First-principles data

Cu2Ge3O8 (C2/m)
functional: r2SCAN meta-GGA
CV at 50 K: 25 J/(mol K)
CV at 100 K: 79 J/(mol K)
CV at 200 K: 177 J/(mol K)
CV at 298 K: 234 J/(mol K)
CV at 600 K: 296 J/(mol K)
CV at 1000 K: 313 J/(mol K)

ZrGeO4 (I41/amd)
functional: r2SCAN meta-GGA
direction-averaged CLTE at 300 K: 2.519 10⁻⁶/K
thermodynamic Grüneisen parameter γth at 300 K: 0.620
Cp at 300 K: 109.08 J/(mol K)
S_298.15: 102.60 J/(mol K)

C3 Hf2 Ti1 (No. 139)
functional: DFT (PBEsol)
lowest optical-branch frequency at the BZ center (negative for an imaginary mode): 136.8 cm⁻¹
direction-averaged CLTE at 300 K: 5.734 10⁻⁶/K
thermodynamic Grüneisen parameter γth at 300 K: 1.632
Cp at 300 K: 112.38 J/(mol K)
S_298.15: 107.76 J/(mol K)

Ga1 Mo1 Ti2 (No. 123)
functional: PET-OMAD-S (machine-learned potential)
lowest optical-branch frequency at the BZ center (negative for an imaginary mode): 164.2 cm⁻¹
direction-averaged CLTE at 300 K: 9.311 10⁻⁶/K
thermodynamic Grüneisen parameter γth at 300 K: 1.566
Cp at 300 K: 93.32 J/(mol K)
S_298.15: 114.16 J/(mol K)

L12 trinickel silicide (Ni3Si)
functional: r2SCAN, quasi-harmonic to first order, at constant pressure, with the electrons' part, if any
constant-pressure heat capacity Cp at 300 K computed with the r2SCAN functional: 92.8 J/(mol K)

SnHgS2 (R3m)
functional: DFT (PBEsol)
lowest optical-branch frequency at the BZ center (negative for an imaginary mode): 19.65 cm⁻¹
direction-averaged CLTE at 300 K: 9.782 10⁻⁶/K
linear thermal expansion coefficient perpendicular to the c axis at 300 K: 14.41 10⁻⁶/K
linear thermal expansivity along c at 300 K: 0.523 10⁻⁶/K
thermodynamic Grüneisen parameter γth at 300 K: 0.761
Cp at 300 K: 96.08 J/(mol K)

TiV2Se4 (C2/m)
functional: r2SCAN meta-GGA
CV at 50 K: 43.4 J/(mol K)
CV at 100 K: 107.8 J/(mol K)
CV at 200 K: 152.6 J/(mol K)
CV at 298 K: 163.8 J/(mol K)
CV at 600 K: 172.2 J/(mol K)
CV at 1000 K: 173.6 J/(mol K)

Au1 La1 Mg1 P2 (No. 156)
functional: PET-OMAD-S (machine-learned potential)
S_298.15: 173.85 J/(mol K)

Ce2 Gd1 Ru2 (No. 15)
functional: r2SCAN meta-GGA
energy above the ground-state hull: 19 meV atom⁻¹
energy of cohesion: 5.32 eV atom⁻¹
D(EF): 0.74 per eV per atom
band-structure Sommerfeld coefficient γ_band: 8.80 mJ/(mol K²)
ρ: 9.21 g/cm³

Pd8 Sb2 Sn1 (No. 12)
functional: r2SCAN meta-GGA
energy above the ground-state hull: 30 meV atom⁻¹
energy of cohesion: 4.18 eV atom⁻¹
D(EF): 0.37 per eV per atom
band-structure Sommerfeld coefficient γ_band: 9.7 mJ/(mol K²)
ρ: 10.91 g/cm³
SOC-corrected formation energy: -0.432 eV atom⁻¹

Co1 Hf1 In1 Ir1 (No. 216)
functional: PBEsol+DMFT
γ: 22.660 mJ/(mol K²)

Ce1 Mn1 O4 (No. 119)
functional: r2SCAN+U
energy above the ground-state hull: 312 meV atom⁻¹
D(EF): 0.05 per eV per atom
band-structure Sommerfeld coefficient γ_band: 0.78 mJ/(mol K²)
ρ: 5.08 g/cm³

C2 Cr2 Hf3 N3 (No. 160), on the lattice of Ti3Cr2C2N3
functional: PBEsol+DMFT
γ: 53.81 mJ/(mol K²)

Mg3 N1 Te2 (No. 129)
functional: PET-MAD, harmonic, on a structure that the potential relaxed and DFT didn't
upper-to-lower edge frequency ratio of the lowest phonon band gap (machine-learning potential, 1 if no gap): 1.08
ZPE (MLIP): 40.1 meV atom⁻¹
S_vib (298 K, MLIP): 196.2 J/(mol K)

amorphous Si72Ca17Y11 oxide
functional: r2SCAN+rVV10
remark: a learned potential made the glass
S_vib(300 K): 1.91 k_B per atom
zero-point vibrational energy (ZPVE): 94.0 meV atom⁻¹

La1 N2 P1 (No. 15)
functional: r2SCAN meta-GGA
CV at 50 K: 17.6 J/(mol K)
CV at 100 K: 42.0 J/(mol K)
CV at 200 K: 66.0 J/(mol K)
CV at 298 K: 76.8 J/(mol K)
CV at 600 K: 91.2 J/(mol K)
CV at 1000 K: 96.4 J/(mol K)

a-Te-As-Ge-Se (27 at.% As, 19 at.% Ge and 14 at.% Se, balance Te)
functional: r2SCAN+rVV10
remark: a learned potential made the glass
S_vib(300 K): 5.27 k_B per atom
zero-point vibrational energy (ZPVE): 23.6 meV atom⁻¹

Ba4InIrO8 (Cmmm)
functional: r2SCAN meta-GGA
vibrational entropy S_vib at T = 50 K: 38 J/(mol K)
vibrational entropy S_vib at T = 100 K: 123 J/(mol K)
vibrational entropy S_vib at T = 200 K: 273 J/(mol K)
vibrational entropy S_vib at T = 298 K: 385 J/(mol K)
vibrational entropy S_vib at T = 600 K: 608 J/(mol K)
vibrational entropy S_vib at T = 1000 K: 781 J/(mol K)

Ni3Co3Ga2 (Pmmm), +3.6% biaxial strain in the (001) plane
functional: PBEsol+DMFT
γ: 122.40 mJ/(mol K²)

Al1 Cu1 O6 Sn2 (No. 12)
functional: PET-MAD, harmonic, on a structure that the potential relaxed and DFT didn't
upper-to-lower edge frequency ratio of the lowest phonon band gap (machine-learning potential, 1 if no gap): 1
ZPE (MLIP): 72.5 meV atom⁻¹
S_vib (298 K, MLIP): 177 J/(mol K)

Ge2 O6 Zr1 (No. 162)
functional: PET-OMAD-S (machine-learned potential)
lowest optical-branch frequency at the BZ center (negative for an imaginary mode): 165.9 cm⁻¹
direction-averaged CLTE at 300 K: 4.899 10⁻⁶/K
thermodynamic Grüneisen parameter γth at 300 K: 1.109
Cp at 300 K: 164.97 J/(mol K)
S_298.15: 142.20 J/(mol K)

LaRhNiSi2 (I-4m2), (100) surface, 4.1 Å film
functional: PBEsol+DMFT
γ: 9.810 mJ/(mol K²)

Pt3In2 with Au on 4 of 12 Pt sites and Zn on 2 of 8 In sites
functional: r2SCAN meta-GGA
relative formation volume: -0.0632 %
formation energy: -0.449 eV/atom
energy with respect to the most stable combination of other phases: 0.033 eV/atom

La1 Ni1 Sn1 (No. 62)
functional: r2SCAN meta-GGA
CV at 50 K: 34.2 J/(mol K)
CV at 100 K: 59.1 J/(mol K)
CV at 200 K: 70.2 J/(mol K)
CV at 298 K: 72.6 J/(mol K)
CV at 600 K: 74.4 J/(mol K)
CV at 1000 K: 74.7 J/(mol K)

Al4 V2 Y1 (No. 139), on the lattice of YTi2Al4
functional: PBEsol+DMFT
γ: 15.043 mJ/(mol K²)

Tl2MnV2Se6 (C2/m)
functional: r2SCAN+rVV10
energy above the ground-state hull: 37 meV atom⁻¹
energy of cohesion: 3.87 eV atom⁻¹
D(EF): 0.33 per eV per atom
band-structure Sommerfeld coefficient γ_band: 8.7 mJ/(mol K²)
ρ: 6.48 g/cm³
SOC-corrected formation energy: -0.729 eV atom⁻¹

Nb2 Ni1 Si2 (No. 71)
functional: PBEsol+DMFT
γ: 3.370 mJ/(mol K²)

Au6 In1 V1 (No. 123)
functional: r2SCAN meta-GGA
energy above the ground-state hull: 64 meV atom⁻¹
energy of cohesion: 3.52 eV atom⁻¹
D(EF): 0.45 per eV per atom
band-structure Sommerfeld coefficient γ_band: 8.56 mJ/(mol K²)
ρ: 15.72 g/cm³
SOC-corrected formation energy: -0.080 eV atom⁻¹

Cs1 Cu1 S1 (No. 63)
functional: r2SCAN+rVV10
vibrational entropy S_vib at T = 50 K: 29.4 J/(mol K)
vibrational entropy S_vib at T = 100 K: 61.8 J/(mol K)
vibrational entropy S_vib at T = 200 K: 103.8 J/(mol K)
vibrational entropy S_vib at T = 298 K: 131.4 J/(mol K)
vibrational entropy S_vib at T = 600 K: 181.8 J/(mol K)
vibrational entropy S_vib at T = 1000 K: 219.9 J/(mol K)

Al1 Pt12 Y3 (No. 123)
functional: r2SCAN meta-GGA
energy above the ground-state hull: 13 meV atom⁻¹
energy of cohesion: 6.22 eV atom⁻¹
D(EF): 0.66 per eV per atom
band-structure Sommerfeld coefficient γ_band: 25.0 mJ/(mol K²)
ρ: 16.49 g/cm³
SOC-corrected formation energy: -0.923 eV atom⁻¹

elemental iron (Fe) (No. 225)
functional: DFT-LDA
remark: doubtful
direction-averaged CLTE at 300 K: 8.521 10⁻⁶/K
thermodynamic Grüneisen parameter γth at 300 K: 2.151
Cp at 300 K: 24.11 J/(mol K)
S_298.15: 25.68 J/(mol K)
experiment: Fe (Im-3m): linear thermal expansion coefficient = 12.1 10⁻⁶/K (pure), Grüneisen parameter = 1.68 (298 K, thermal expansion), heat capacity = 25.1 J/(mol K) (298.15 K, evaluated compilation), standard entropy = 27.3 J/(mol K) (298.15 K, evaluated compilation)

B2 Cr5 Si1 (No. 140)
functional: r2SCAN meta-GGA
energy above the ground-state hull: 27 meV atom⁻¹
energy of cohesion: 4.58 eV atom⁻¹
D(EF): 0.34 per eV per atom
band-structure Sommerfeld coefficient γ_band: 6.48 mJ/(mol K²)
ρ: 6.15 g/cm³